Computed values

Q: What does PBEsol+DMFT give for PdSn2 (Fm-3m) (+3% uniaxial strain along [001], other dimensions held)?
A: The electronic specific heat coefficient is 2.955 mJ/(mol K²).
As measured, PdSn2 (I41/acd) has a Sommerfeld coefficient of 5.13 mJ/(mol K²) (at low temperatures, from the heat capacity, on a single crystal).